First-principles data

## ullmannite (nickel antimony sulfide)
DFT (PBEsol) results
calculated band gap: 0.0 eV
observed: band gap = 0 eV (metallic, no gap)